Computed values

[r2SCAN] Li2Ca5MgSc4O11 (space group R3m, no. 160) (remark: the magnetic order is undecided): largest atomic moment = 0.15 μB, magnetisation = 0.03 T, size of the spin polarisation at Fermi level = 6 %
[r²SCAN+U+rVV10] Cs3MnI6 (space group P21/c) (remark: the magnetic order is undecided): largest atomic moment = 4.62 μB, magnetisation = 0.10 T, lead of parallel spins over the best other order = 0.0 meV per magnetic atom
[r2SCAN] YCoSn (space group P-62m): largest atomic moment = 1.57 μB, magnetisation = 0.00 T, size of the spin polarisation at Fermi level = 0.00 %, lead of parallel spins over the best other order = -7 meV per magnetic atom
[r2SCAN] Y12Co6Te (space group Im-3, no. 204): largest atomic moment = 0.95 μB, magnetisation = 0.05 T, size of the spin polarisation at Fermi level = 56 %, lead of parallel spins over the best other order = 6 meV per magnetic atom
[r2SCAN] Cr2Zn (space group Cmme, no. 67): largest atomic moment = 2.79 μB, magnetisation = 0.00 T, size of the spin polarisation at Fermi level = 0.00 %
[r²SCAN+U+rVV10] VWO4 (space group Pc, no. 7): largest atomic moment = 1.59 μB, magnetisation = 0.54 T
[r2SCAN] Mn3Co3Sb4Te2 (space group P-3m1, no. 164): largest atomic moment = 4.34 μB, magnetisation = 0.34 T, size of the spin polarisation at Fermi level = 8 %, lead of parallel spins over the best other order = -33 meV per magnetic atom
[r2SCAN] YCo3 (space group Cmcm, no. 63): largest atomic moment = 1.87 μB, magnetisation = 0.83 T, size of the spin polarisation at Fermi level = 36 % [experimental value: YCo3 (R-3m): ordered moment = 0.8 μB (single crystal, for Co, polarised neutron diffraction), net moment = 0.45 μB/atom (by vibrating-sample magnetometry, on a powder)]